When tetragonal InSn2Se3 (space group I4/mmm) is calculated with r2SCAN+rVV10, the energy above hull (E_hull) is 72 meV atom⁻¹, the cohesive energy of the solid is 3.41 eV/atom, the N(E_F) is 0.23 per eV per atom, the band-structure Sommerfeld coefficient γ_band is 3.18 mJ/(mol K²), the ρ_calc is 6.23 g cm⁻³ and the DFT+SOC formation energy is -0.457 eV/atom.
When orthorhombic Hf3RuGa3 (space group Cmcm) is calculated with r²SCAN, the energy above hull (E_hull) is 74 meV atom⁻¹, the cohesive energy of the solid is 5.42 eV/atom, the N(E_F) is 0.48 per eV per atom, the band-structure Sommerfeld coefficient γ_band is 7.98 mJ/(mol K²), the ρ_calc is 11.43 g cm⁻³ and the DFT+SOC formation energy is -0.575 eV/atom.
We ran r2SCAN+rVV10 on La4P3Se (space group Cmmm) and found that its energy above hull (E_hull) is 0.0 meV atom⁻¹, its cohesive energy of the solid is 5.78 eV/atom, its N(E_F) is 0.25 per eV per atom, its band-structure Sommerfeld coefficient γ_band is 4.64 mJ/(mol K²) and its ρ_calc is 5.45 g cm⁻³.
We ran r²SCAN on orthorhombic Y5Zr (space group Amm2) and found that its energy above hull (E_hull) is 85 meV atom⁻¹, its cohesive energy of the solid is 4.30 eV/atom, its N(E_F) is 1.16 per eV per atom, its band-structure Sommerfeld coefficient γ_band is 16.44 mJ/(mol K²) and its ρ_calc is 4.72 g cm⁻³.
As measured, Pt2Si (P-62m) has a density of 16.271 g/cm³ (β, Fe2P type, X-ray density). As measured, Pt2Si (I4/mmm) has a formation enthalpy of -190 kJ/mol (298.15 K, calorimetry). We ran r²SCAN on Pt2Si (space group P-62m) and found that its energy above hull (E_hull) is 122 meV atom⁻¹, its cohesive energy of the solid is 5.99 eV/atom, its N(E_F) is 0.18 per eV per atom, its band-structure Sommerfeld coefficient γ_band is 1.29 mJ/(mol K²), its ρ_calc is 15.9 g cm⁻³ and its DFT+SOC formation energy is -0.602 eV/atom.
When Ti3Ir2Zn3 (space group P-62m) is calculated with r²SCAN, the energy above hull (E_hull) is 51 meV atom⁻¹, the cohesive energy of the solid is 4.65 eV/atom, the N(E_F) is 0.56 per eV per atom, the band-structure Sommerfeld coefficient γ_band is 10.56 mJ/(mol K²), the ρ_calc is 9.61 g cm⁻³ and the DFT+SOC formation energy is -0.561 eV/atom.
When tetragonal Ag5CuCl8 (space group I-4) is calculated with r2SCAN+U+rVV10, the energy above hull (E_hull) is 37 meV atom⁻¹, the N(E_F) is 0.51 per eV per atom, the band-structure Sommerfeld coefficient γ_band is 16.9 mJ/(mol K²) and the ρ_calc is 4.75 g cm⁻³.
When ZrAsSe (space group Immm) is calculated with r²SCAN, the energy above hull (E_hull) is 0.0 meV atom⁻¹, the cohesive energy of the solid is 4.97 eV/atom, the N(E_F) is 0.13 per eV per atom, the band-structure Sommerfeld coefficient γ_band is 0.96 mJ/(mol K²) and the ρ_calc is 6.57 g cm⁻³.